DFT results

Calculations on chalcopyrite CuBS2 (under biaxial strain of +3% in the (110) plane) with HSE03 yield a theoretical smallest direct gap of 2.715 eV. In experiments on unstrained CuBS2 (I-42d), the band gap is 3.61 eV (powder, UV-Vis diffuse reflectance).

Calculations on ZrRuCoAl (No. 216) with HISS yield a theoretical smallest direct gap of 1.005 eV.